Computed values

According to DFT-r2SCAN, CuGaPt₆ [Fm-3m, #225] has an electrical resistivity at 300 K of 34 uOhm cm.
At the DFT-r2SCAN level, CeCrS₃ [Pnma, #62] shows an electric field gradient V_zz at Cr of -2.48 ×10²¹ V/m², a η_Q(Cr) of 0.54, a Cr quadrupolar coupling constant C_Q (absolute value) of 8.99 MHz and a highest pure quadrupole resonance frequency of chromium of 4.71 MHz.
According to r2SCAN+SOC, conduction electrons in Ba₅PtSe₄ [I4/mmm, #139] has an absolute Seebeck coefficient S(T = 300 K) at doping level N = 1e+18 cm⁻³ of -469 uV/K, an absolute Seebeck coefficient S(T = 300 K) at doping level N = 1e+19 cm⁻³ of -271 uV/K and an absolute Seebeck coefficient S(T = 300 K) at doping level N = 1e+20 cm⁻³ of -84 uV/K.
At the DFT-HSE06 level, CaFeNiSi₂ (100) [I-4m2, #119] (7.7 Å film) shows a magnetic moment of 0.5 μB/atom.
At the DFT-r2SCAN level, CuFe₂InSe₄ [I-42m, #121] shows a mass density of 5.36 g cm⁻³, an energy above the convex hull of competing phases of 55 meV atom⁻¹ and a cohesion energy of 3.65 eV atom⁻¹.
At the r2SCAN+rVV10 level, the (10-10) surface of GaGeSb [P-3m1] (ending in half a plane of Ga over GeSb) shows an isotropic part of the surface stress tensor (positive for tension) of 1.6 N/m.
At the r2SCAN+SOC level, holes in Zn3GeF8 [Cm] shows an absolute Seebeck coefficient S(T = 900 K) at doping level N = 1e+18 cm⁻³ of 761 uV/K, an absolute Seebeck coefficient S(T = 900 K) at doping level N = 1e+19 cm⁻³ of 563 uV/K, an absolute Seebeck coefficient S(T = 900 K) at doping level N = 1e+20 cm⁻³ of 364 uV/K and an absolute Seebeck coefficient S(T = 900 K) at doping level N = 1e+21 cm⁻³ of 164 uV/K.
At the DFT-PBEsol level, Ni₂TiZr [Pm, #6] (3 + 3 superlattice) shows an average volume per atom of 15 Å3/atom.
At the DFT-r2SCAN level, YAlGe [I4/mmm] shows an average volume per atom of 20 Å3/atom. When YAlGe (Cmcm) is measured, the volume is 20.31 Å³/atom (diffraction).
At the DFT-r2SCAN level, BInPdRh₂ [P4/mmm, #123] shows a mean imaginary dielectric constant ε₂ due to interband transitions at wavelengths of 800 to 2500 nm of 37.
According to DFT-r2SCAN, CoSc₅Zn₄ [P4/mmm, #123] has a magnetisation μ_0M of 0.030 T and a spin polarization at the Fermi level of 6 %.
According to r2SCAN+rVV10, a film of tetragonal CdSnP₂(101) on tetragonal CdGeAs₂(101), lattice match 2 (remark: not checked against measurements) has a band offset VBM(film) − VBM(substrate) of -0.38 eV and a band offset CBM(film) − CBM(substrate) of 0.33 eV.
According to DFT-r2SCAN, InLi₂Pt [F-43m, #216] has a (1/ρ)(dρ/dT) at room temperature of 0.36 % per K, a volume resistivity at 77 K of 1.7 uOhm cm, a resistivity of a 8 nm nanowire along the most favorable of the three axes at room temperature of 23 uOhm cm, a current-weighted average electron MFP ⟨ℓ⟩ at room temperature of 11 nm, a Drude momentum relaxation time at room temperature of 10 fs and a Wiedemann–Franz electronic thermal conductivity at room temperature of 82 W m⁻¹ K⁻¹.
At the vdW-DF-cx level, MoP2 [Cmc21] (+0.75% uniaxial strain along [100]) shows a density of states N(E) averaged over approximately E_F ± 0.2 eV of 0.175 states/eV per atom.
According to DFT-HSE06, InO₈P₂Sc [I-4m2, #119] has a calculated band gap of 6.0 eV.
At the DFT-r2SCAN level, FeMnZr [Imma, #74] shows a plasma frequency of 3.27 eV, a r.m.s. Fermi speed of 2.85 ×10⁵ m/s, a ρ·λ of 14.8 ×10⁻¹⁶ Ω m², a smallest principal plasma frequency of 3.13 eV, a largest principal value of ω_p of 3.34 eV and a resistivity × MFP along the best axis of 14.0 ×10⁻¹⁶ Ω m².
According to DFT-HSE06, AlBaInPo₄ [P4₂22, #93] has a photon energy at which the absorption coefficient reaches 10 μm⁻¹ of 2.220 eV, a R(589 nm) of 34.78 %, a refractive index n (λ = 589 nm) of 3.863, an extinction coefficient at 589 nm of 0.207, a refractive index n (λ = 193 nm) of 1.326 and an extinction coefficient at 193 nm of 2.087.
At the DFT-r2SCAN level, As₂Ga₃In₃P₄ [P3m1, #156] (remark: doubtful) shows a κ_L,c(300 K) of 12.26 W m⁻¹ K⁻¹.
According to r2SCAN and r2SCAN+rVV10, BrCsF [I4/mmm, #139] has an ω_LO,max of 287 cm-1.
According to DFT-r2SCAN, B₂CoV₂ [P4/mbm, #127] has a V local moment of 0.47 Bohr magnetons, a Co local moment of 1.42 Bohr magnetons and a B local moment of -0.04 Bohr magnetons.
At the DFT-PBEsol level, Hf₂InN [P6₃/mmc, #194] (+1% biaxial strain in the (11-20) plane) shows a minimum optical phonon frequency ω_min at the Γ point (imaginary modes negative) of 48.53 cm-1.
According to DFT-r2SCAN, a-ZrO₂ covered by largely disordered Zr₃Rh, with 7 interfacial O atoms per nm² (remark: a learned potential made the glass; this method failed its lab check) has an effective metal work function of 3.485 eV.
At the DFT-r2SCAN level, EuGaSn [P63/mmc] shows an average Bader volume per Eu atom of 22.0 Å^3, an average Bader volume per Ga atom of 22.9 Å^3 and an average Bader volume per Sn atom of 35.5 Å^3.
At the DFT-r2SCAN level, AlNiP [F-43m, #216] shows a density of states at the Fermi energy of 0.16 per eV per atom.
At the DD-r2SCANH level, LiAgScAlS4 [I-4] (on the lattice of LiAgAlGaS4) shows a calculated minimum direct band gap of 4.334 eV.
According to GW (G0W0 from HSE06), ilmenite-type O₃SnZn has a calculated minimum direct band gap of 4.017 eV. Measurements on it find an optical gap of 3.7 eV (at an unstated temperature, by optical absorption).
According to r2SCAN+rVV10, Nb2CS2 [R-3m] has a resistivity × MFP, worst axis of 84.2 ×10⁻¹⁶ Ω m².
At the HSE06+SOC level, As₄Ba₂Ga₂Sr [C2/m, #12] shows an intrinsic S at room temperature (DOS scattering model) of -433 uV/K, an intrinsic S at T = 600 K (DOS scattering model) of -238 uV/K and an intrinsic S at T = 900 K (DOS scattering model) of -202 uV/K.
At the DFT-r2SCAN level, SrCa2RhO6 [P21/c] shows an average volume per atom of 14 Å3/atom.
According to DFT-r2SCAN, In₂O₅Ti [Cmcm, #63] has a phonon cut-off frequency ν_max of 823 cm-1, a highest long-wavelength LO phonon frequency ω_LO of 823 cm-1, an arithmetic mean of the phonon frequencies of 345 cm-1, a T_D derived from the average phonon frequency of 662 K, a maximum phonon gap of 30 cm-1 and a vibrational energy at 0 K of 64.2 meV atom⁻¹.
At the DFT-r2SCAN level, Cu₄Ge₄HfY₂ [Immm, #71] shows a bulk modulus of 119 GPa.
At the DFT-PBEsol level, CdO [Fm-3m] (+0.8% biaxial strain in the (001) plane) shows a minimum optical phonon frequency ω_min at the Γ point (imaginary modes negative) of 235.9 cm-1.